Computed values

Calculations on paramelaconite (Cu4O3) with r²SCAN yield a mean atomic volume Vat (T = 300 K) of 11.93 Å³ per atom, a density ρ at T = 300 K of 6.01 g cm⁻³, a B_static of 132 GPa, a bulk modulus K at T = 0 K of 129 GPa, a bulk modulus K at T = 300 K of 128 GPa and a constant-pressure heat capacity at 300 K of 140.7 J/(mol K). When it is measured, the volume is 12.09 Å³/atom (diffraction) and the density is 6.04 g/cm³ (paramelaconite, tetragonal). With r²SCAN, we obtain for chalcopyrite AgAlSe2 [I-42d] a mean atomic volume Vat (T = 300 K) of 24.80 Å³ per atom, a density ρ at T = 300 K of 4.90 g cm⁻³, a B_static of 59 GPa, a bulk modulus K at T = 0 K of 58 GPa, a bulk modulus K at T = 300 K of 57 GPa and a constant-pressure heat capacity at 300 K of 92.8 J/(mol K). Measurements on it find a volume of 23.83 Å³/atom (diffraction) and a density of 5.07 g/cm³ (chalcopyrite, X-ray). Calculations on CoNbO4 [C2/m] with r²SCAN+U yield a mean atomic volume Vat (T = 300 K) of 11.84 Å³ per atom, a density ρ at T = 300 K of 5.04 g cm⁻³, a B_static of 192 GPa, a bulk modulus K at T = 0 K of 188 GPa, a bulk modulus K at T = 300 K of 187 GPa and a constant-pressure heat capacity at 300 K of 106.2 J/(mol K). Experiment gives it a volume of 11.76 Å³/atom (diffraction). With r²SCAN+rVV10, we obtain for 3R-MoS2 [No. 160] a mean atomic volume Vat (T = 300 K) of 18.18 Å³ per atom, a density ρ at T = 300 K of 4.87 g cm⁻³, a B_static of 38 GPa, a bulk modulus K at T = 0 K of 37 GPa, a bulk modulus K at T = 300 K of 35 GPa and a constant-pressure heat capacity at 300 K of 62.7 J/(mol K). In experiments on it, the volume is 17.68 Å³/atom (diffraction), the density is 5.0098 g/cm³ (3R, single crystal) and the bulk modulus is 49 GPa (3-layer polytype, powder, 300 K, synchrotron X-ray diffraction). In experiments on MoS2 (P63/mmc), the heat capacity is 15.406 cal/(mol K) (298 K). With r²SCAN, we obtain for AlMnLa3S7 [No. 173] a mean atomic volume Vat (T = 300 K) of 23.30 Å³ per atom, a density ρ at T = 300 K of 4.29 g cm⁻³, a B_static of 60 GPa, a bulk modulus K at T = 0 K of 58 GPa, a bulk modulus K at T = 300 K of 56 GPa and a constant-pressure heat capacity at 300 K of 277 J/(mol K). Calculations on MgZn7O8 [Cm] with r²SCAN yield a mean atomic volume Vat (T = 300 K) of 11.91 Å³ per atom, a density ρ at T = 300 K of 5.32 g cm⁻³, a B_static of 146 GPa, a bulk modulus K at T = 0 K of 143 GPa, a bulk modulus K at T = 300 K of 142 GPa and a constant-pressure heat capacity at 300 K of 318 J/(mol K). Calculations on Y3ScO6 [R-3] with r²SCAN yield a mean atomic volume Vat (T = 300 K) of 14.24 Å³ per atom, a density ρ at T = 300 K of 4.76 g cm⁻³, a B_static of 155 GPa, a bulk modulus K at T = 0 K of 152 GPa, a bulk modulus K at T = 300 K of 150 GPa and a constant-pressure heat capacity at 300 K of 201 J/(mol K). With r²SCAN, we obtain for CaGeP2O8 [No. 15] a mean atomic volume Vat (T = 300 K) of 11.70 Å³ per atom, a density ρ at T = 300 K of 3.58 g cm⁻³, a B_static of 82 GPa, a bulk modulus K at T = 0 K of 79 GPa, a bulk modulus K at T = 300 K of 77 GPa and a constant-pressure heat capacity at 300 K of 194 J/(mol K). Experimentally, it has a volume of 11.48 Å³/atom (293 K, diffraction).